Calculated properties

Calculations on TiH2 (P42/mnm) with PBE yield an E_form of -0.27 eV/atom. Experimentally, TiH2 (Fm-3m) has a formation enthalpy of -140 kJ/mol.
With r2SCAN+rVV10, we obtain for Sn3BaSb2 (P-3m1, #164) an E_form of -0.33 eV/atom.
Calculations on CoNpGe2 (Cmcm, #63) with r2SCAN yield an E_form of -0.50 eV/atom.
With r2SCAN0, we obtain for Tl3ScF6 (Fm-3m) an E_form of -2.89 eV/atom.
With r2SCAN+rVV10, we obtain for SnCuCsBr6 (P1, #1) an E_form of -0.96 eV/atom.
Calculations on MnBiO3 (R3m, #160) with r2SCAN+U+rVV10 yield an E_form of -1.67 eV/atom.
Calculations on Cu6S5 (R-3, #148) (non-spin-polarized) with r2SCAN yield an E_form of -0.04 eV/atom.
With r2SCAN, we obtain for Cu2SrSb2 (P4/nmm, #129) an E_form of -0.50 eV/atom.
With r2SCAN+U, we obtain for Mn5Li11SbO18 (C2, #5) an E_form of -2.15 eV/atom.
With PBE, we obtain for NaBH4 (Cc, #9) an E_form of -0.32 eV/atom. Measurements on NaBH4 (Fm-3m) find a formation enthalpy of -183.4 kJ/mol, or -0.3168 eV/atom (powder, 298.15 K, calorimetry of hydrolysis in aqueous HCl).
With PET-OMAD-S (machine-learned potential), we obtain for WMoN (I-4m2) an E_form of -0.32 eV/atom.
With r2SCAN, we obtain for NiAs-type PdTe an E_form of -0.36 eV/atom. In the lab, it shows a formation enthalpy of -9 kcal/mol (298 K).